First-principles data

We ran r2SCAN+rVV10 on K3TeI7 in Cm and found that its electrons per atom (filled shells, K 3p) is 6.0, its band centre from the valence band top (filled shells, K 3p) is -13.07 eV, its electrons per atom (filled shells, Te 5s) is 2.0, its band centre from the valence band top (filled shells, Te 5s) is -11.43 eV, its electrons per atom (filled shells, Te 5p) is 3.3 and its electrons per atom (filled shells, I 5p) is 5.4.
When LaPt2/InP(001) is calculated with r2SCAN meta-GGA, the interface energy is -0.06 J/m².
When a neutral vacant In site (site 2 of 2) in tetragonal In3GaN4 in #115 (supercell of 32 atoms) is calculated with r2SCAN meta-GGA, the net spin moment of the cell is 3 μB and the largest spin moment on one atom is 0.621 μB.
When trigonal RbRuTeO6 in #149 is calculated with r2SCAN meta-GGA, the mean electron effective mass is 2.70 m_e.
We ran r2SCAN meta-GGA on monoclinic Ca3La3As2PS3 in #8 and found that its hole mass (harmonic mean over directions) is 0.675 m_e, its highest zone-centre vibration of the computed cell is 251.6 cm⁻¹ and its energy of mixing from CaLaAsS and CaLaPS in the R3m structure is 0.912 meV/atom.
We ran r2SCAN meta-GGA on the (01-1) surface of Sc4Hf3O12 in P-1 and found that its surface energy is 1.2 J/m2.
When cubic SrCe3Hg4 in #229 is calculated with HSE06 hybrid DFT, the net magnetic moment is 0.5 μB/atom.
We ran r2SCAN meta-GGA on orthorhombic RhCuZnGa in #47 and found that its field gradient Vzz (Rh) is -3.15 ×10²¹ V/m², its field gradient's asymmetry (Rh) is 0.07, its field gradient Vzz (Cu) is 4.10 ×10²¹ V/m², its field gradient's asymmetry (Cu) is 0.53, its quadrupole coupling size (Cu) is 21.8 MHz and its highest NQR line (Cu) is 11.4 MHz.
When RbLiTiF6 in P312 is calculated with HSE06 hybrid DFT, the volume is 16 Å³/atom.
We ran mBEEF on monoclinic InGa5AlSb7 in #8 (distant dopant pair) (remark: doubtful: it includes the strain energy of another functional's geometry) and found that its interaction energy of the pair (negative for attraction) is -0.024 eV.
When 2H-carborundum is calculated with DFT-LDA, the volume is 10 Å³/atom. As measured, SiC (P63mc) has a volume of 10.34 Å³/atom (diffraction).
We ran r2SCAN+U on tetragonal BaTi8O16 in #82 and found that its nearest neighbours (Ti–O) is 1.88 Å and its nearest neighbours (Ba–O) is 2.96 Å.
We ran r2SCAN meta-GGA on orthorhombic Sc3Cu in #63 and found that its mean Bader charge (Cu) is -2.52 e.
When B1 cadmium monoxide is calculated with DFT (PBEsol), the density of states within about 0.2 eV of the Fermi level is 0.229 states/eV per atom and the mean Fermi velocity is 2.354 10⁵ m/s.
We ran r2SCAN meta-GGA on trigonal Zn2SnF6 in #162 and found that its shear modulus is 22.9 GPa, its Young's modulus is 62.6 GPa, its Poisson ratio is 0.36, its density is 4.80 g/cm³, its hydrostatic bulk modulus is 74.0 GPa and its universal anisotropy index is 1.2.
We ran r2SCAN+rVV10 on orthorhombic CsSr2Cl5 in #71 (at T = 300 K) and found that its median free path (heat carriers) is 5.3 nm, its median speed (heat carriers) is 1.7 km/s and its median lifetime (heat carriers) is 3.5 ps.
When monoclinic NaAl(PO4)F in #15 is calculated with r2SCAN meta-GGA, the electron mass (along b) is 0.48 m_e, the electron mass (along c) is 0.48 m_e and the electron mass (normal to the bc plane) is 0.51 m_e.
We ran r2SCAN meta-GGA on hexagonal Pd6CdGa in #187 and found that its volume is 15 Å³/atom.
We ran DFT-LDA on orthorhombic Ag2BiAsSe4 in #74 and found that its density of states within about 0.4 eV of the Fermi level is 0.163 states/eV per atom.
We ran DFT-LDA on α-germanium(II) sulfide (remark: doubtful: it relaxed to a cell whose proportions differ from the given one's by over 8%; without LO-TO splitting) and found that its highest zone-center phonon frequency is 315 cm-1.
When Sr3Mg2Cu2Sb4 in P-3m1 is calculated with r2SCAN and r2SCAN+rVV10, the static dielectric constant is 16.
When hole-type charge carriers in tetragonal HgZnTe2 in #115 is calculated with HSE06+SOC, the Seebeck coefficient at 300 K (doping 1e+18 per cm³) is 339 μV/K, the Seebeck coefficient at 300 K (doping 1e+19 per cm³) is 187 μV/K, the Seebeck coefficient at 300 K (doping 1e+20 per cm³) is 94 μV/K and the Seebeck coefficient at 300 K (doping 1e+21 per cm³) is 25 μV/K.
We ran HSE06+SOC on tetragonal HfZr2Pt4Sb4 in #121 and found that its undoped Seebeck coefficient (a, 600 K) is -340 μV/K, its undoped Seebeck coefficient (a, 900 K) is -164 μV/K, its undoped Seebeck coefficient (c, 600 K) is -20 μV/K and its undoped Seebeck coefficient (c, 900 K) is -112 μV/K.
When the Sb(01-12)/single-layer SnSe contact is calculated with r2SCAN+rVV10, the unrelaxed work of separation is 0.456 J/m², the spacing is 3.33 Å, the work function of the contact is 4.22 eV and the change of vacuum level on adding the sheet is -0.0454 eV.
We ran DFT (PBEsol) on the (110) surface plane of monoclinic zirconium oxide in #14 (7.3 Å thick) and found that its computed smallest direct gap is 3.800 eV. Experimentally, bulk ZrO2 (monoclinic, P21/c) has a smallest direct gap of 5.3 eV (electron energy loss spectroscopy).
When triclinic RbGaAs2O7 in #2 is calculated with r2SCAN meta-GGA, the computed band gap is 3.8 eV.
We ran r2SCAN+D3(BJ) on tetragonal KTlS2 in #140 and found that its formation energy is -0.9 eV/atom.
When tetragonal Sr2Pt4InBi3 in #115 is calculated with r2SCAN+rVV10, the computed band gap is 0.0 eV.
We ran r2SCAN+SOC on electrons in BaS3O9 in P21 (remark: The electrons are so heavy that they may hop rather than move in bands, which the calculation assumes) and found that its Seebeck coefficient at 900 K (doping 1e+18 per cm³) is -776 μV/K, its Seebeck coefficient at 900 K (doping 1e+19 per cm³) is -578 μV/K, its Seebeck coefficient at 900 K (doping 1e+20 per cm³) is -379 μV/K and its Seebeck coefficient at 900 K (doping 1e+21 per cm³) is -173 μV/K.
When tetragonal NbNi9As2 in #123 is calculated with r2SCAN meta-GGA, the reflectance (450 nm) is 57 %, the reflectance (550 nm) is 58 %, the reflectance (633 nm) is 60 % and the reflectance (650 nm) is 61 %.
When tetragonal CoZrSbO6 in #102 is calculated with r2SCAN+U, the vibrational free energy (50 K) is 69 meV/atom, the vibrational free energy (100 K) is 68 meV/atom, the vibrational free energy (200 K) is 60 meV/atom, the vibrational free energy (298 K) is 45 meV/atom, the vibrational free energy (600 K) is -36 meV/atom and the vibrational free energy (1000 K) is -198 meV/atom.
When monoclinic EuSbO4 in #14 is calculated with r2SCAN meta-GGA, the elastic constant (C44) is 95.9 GPa, the elastic constant (C55) is 61.7 GPa, the elastic constant (C66) is 30.8 GPa, the elastic constant (C15) is 16.1 GPa, the elastic constant (C25) is 15.2 GPa and the elastic constant (C35) is -0.3 GPa.